{"formula": "BaClF", "sg": "#129", "case": "on the lattice of SrFCl", "xc": "DFT-PBEsol", "calculated band gap [eV]": 4.74}
{"formula": "AlB2-type B2Y", "sg": "#191", "case": "+1.5% biaxial strain in the (10-10) plane, other dimensions held", "xc": "PET-MAD-S 1.6 (machine-learned potential)", "energy relative to the unstrained cell [meV/atom]": 6.340, "mean in-plane stress, positive in tension [GPa]": 5.349}
{"formula": "ZnO", "sg": "F-43m", "case": "+2% biaxial strain in the (001) plane", "xc": "DFT-r2SCAN", "calculated band gap [eV]": 1.03, "expt.": "unstrained ZnO (zinc blende, F-43m): band gap 3.27 eV"}
{"formula": "Be2AlB", "sg": "Cmcm", "xc": "DFT-r2SCAN", "density [g/cm³]": 2.55, "energy above competing phases [meV/atom]": 127, "cohesive energy [eV/atom]": 4.28, "states at Fermi level [per eV per atom]": 0.16}
{"formula": "MoO2(OH)", "sg": "Cmc21", "xc": "rev-vdW-DF2", "largest atomic moment [μB]": 0.18, "magnetisation [T]": 0.00, "lead of parallel spins over the best other order [meV per magnetic atom]": -12}
{"formula": "Na2Pb6Rh9Tl2", "sg": "#191", "case": "no spin", "xc": "DFT-r2SCAN", "volume [Å³ per atom]": 20.0}
{"formula": "β-FeLiO4P", "xc": "a study of an altermagnet's splitting in HSE06 (with r²SCAN+U's k-mesh correction)", "mean altermagnetic splitting in HSE06 [eV]": 0.002}
{"formula": "La2SnBr2", "sg": "R-3m", "xc": "DFT-r2SCAN", "calculated Kane energy of the transition across the least direct gap [eV]": 1.20, "calculated height of the onset of absorption above the band gap [eV]": 0.19}
{"formula": "TlSbS2", "sg": "Cm", "xc": "DFT-r2SCAN", "volume [Å³ per atom]": 26.3, "expt.": "TlSbS2 (P-1): volume 26.66 Å³/atom (diffraction)"}
{"formula": "In2Po2Te", "sg": "#9", "xc": "r²SCAN+rVV10", "net moment [μB per atom]": 0.00}
{"formula": "ClSbTe", "sg": "#156", "xc": "r²SCAN+rVV10 with independent particles and HSE06's gap, where absorption reaches 1 per μm", "photon energy at which absorption reaches 1 per μm [eV]": 1.92}
{"formula": "Ta2MoN3", "sg": "P-6m2", "xc": "PET-MAD-S 1.6 (machine-learned potential)", "remark": "without LO-TO splitting", "top optical phonon [cm⁻¹]": 783}
{"formula": "AcF4La3O4", "sg": "#160", "xc": "DFT-HSE06", "calculated least direct gap [eV]": 5.72}
{"formula": "ordered Ge0.75Si0.25", "sg": "#115", "case": "-3% biaxial strain in the (001) plane", "xc": "GFN1-xTB (tight binding)", "energy relative to the unstrained cell [meV/atom]": 15.73, "mean in-plane stress, positive in tension [GPa]": -3.616}
{"formula": "C2FeHf", "sg": "#38", "xc": "DFT-r2SCAN", "energy of formation [eV per atom]": -0.15}
{"formula": "Sn3IrPO4", "sg": "R3", "xc": "r²SCAN+rVV10", "net moment [μB per atom]": 0.00}
{"formula": "wurtzite InN", "sg": "#186", "case": "at 1.5 GPa", "xc": "DFT (LDA)", "volume [Å³ per atom]": 14.8, "expt.": "InN (P63mc) at ambient pressure: volume 15.39 Å³/atom (diffraction)"}
{"formula": "K2Sr(O2)2", "sg": "P-6m2", "xc": "DFT-r2SCAN", "calculated least direct gap [eV]": 0.75}
{"formula": "Y2Tl3O2", "sg": "P4/mmm", "xc": "r²SCAN+rVV10", "density [g/cm³]": 8.81, "energy above competing phases [meV/atom]": 50, "cohesive energy [eV/atom]": 5.01, "states at Fermi level [per eV per atom]": 0.27}
{"formula": "Au6InY", "sg": "#123", "xc": "DFT-PBE", "shear modulus [GPa]": 15.5, "Young's modulus [GPa]": 44}
{"formula": "B2Be2Ti", "sg": "#164", "xc": "anisotropic Eliashberg theory in r²SCAN", "superconducting temperature by anisotropic Eliashberg theory in r2SCAN [K]": 6.8}
{"formula": "Bi2O2Te", "sg": "#139", "xc": "rev-vdW-DF2", "volume [Å³ per atom]": 20.4}
{"formula": "K2CuP", "sg": "Cmcm", "case": "(100) surface", "xc": "HSE06, with the vacuum from r²SCAN+rVV10", "surface ionisation energy by HSE06 at the most stable face [eV]": 1.76, "surface electron affinity by HSE06 [eV]": -0.13}
{"formula": "BaBi4O6Cl2", "sg": "I4/mmm", "xc": "r²SCAN+rVV10", "density [g/cm³]": 7.80, "energy above competing phases [meV/atom]": 132, "cohesive energy [eV/atom]": 4.10, "states at Fermi level [per eV per atom]": 0.08}